Simulation summary

Experimentally, WCaO4 (I41/a) has a = 5.25, c = 11.4 Å (scheelite) and a density of 6.12 g/cm³ (293 K).
Q: What does r2SCAN give for scheelite WCaO4?
A: The lattice parameter a is 5.242 Å, the c lattice constant is 11.34 Å, the volumetric mass density is 6.136 g/cm^3, the average nearest-neighbor distance is 1.897 Å, the minimum distance from Ca to its nearest neighbors is 2.438 Å and the maximum first-shell bond length around calcium is 2.468 Å.

Measurements on PtTi (Pmma) find a = 4.592, b = 2.761, c = 4.838 Å (powder, on the paper's own axes).
Task: estimate the revTPSS result for B19 PtTi (space group Pmma, no. 51).
Answer: lattice parameter a 4.582 Å, b lattice parameter 2.746 Å and c lattice constant 4.827 Å